Computed values

Q: What does PET-OMAD-S (machine-learned potential) give for InGa3AsSb3 (No. 160)?
A: The volume per atom is 28.5 Å³ per atom.

Q: What does r2SCAN give for Ta3Ru4Cu (No. 47)?
A: The volume per atom is 15.0 Å³ per atom.

Q: What does r2SCAN give for Ca8IrPt2 (No. 8)?
A: The average net Bader charge per Ca atom is 1.13 e, the average net Bader charge per Ir atom is -3.12 e and the average net Bader charge per Pt atom is -2.94 e.

Task: estimate the r2SCAN+U result for CaFeO3 (No. 167).
Answer: magnetic moment on the iron atom 3.48 Bohr magnetons and magnetic moment on the oxygen atom 0.06 Bohr magnetons
In experiments on CaFeO3 (Pnma), the ordered moment is 3.5 μB (for Fe, the larger of two Fe moments, in a spiral model, at 15 K, by neutron diffraction, on a powder).

Q: What does r2SCAN give for Ti6Pt7Ga16 (No. 225)?
A: The ħω_p (intraband, unscreened) is 2.10 eV, the lowest plasmon energy ħω_pl is 17.11 eV, the solar absorptance at zero transmittance is 44 %, the visible light transmission (VLT) through a 10 nm film is 18 % and the mean interband ε″ (800–2500 nm) is 36.

Q: What does r2SCAN give for Na3Li3Sc2F12 garnet?
A: The 11 component of the elastic stiffness tensor in Voigt notation is 79.3 GPa, the 12 component of the elastic stiffness tensor in Voigt notation is 27.8 GPa and the 44 component of the elastic stiffness tensor in Voigt notation is 21.4 GPa.

Q: What does r2SCAN give for K3Lu(PO4)2 (P21/m)?
A: The volume per atom is 14.4 Å³ per atom.
Experimentally, K3Lu(PO4)2 (P-3) has a volume of 14.68 Å³/atom (diffraction).

Q: What does r2SCAN+rVV10 give for Fe2Te3Se (Pm)?
A: The volume per atom is 19.8 Å³ per atom.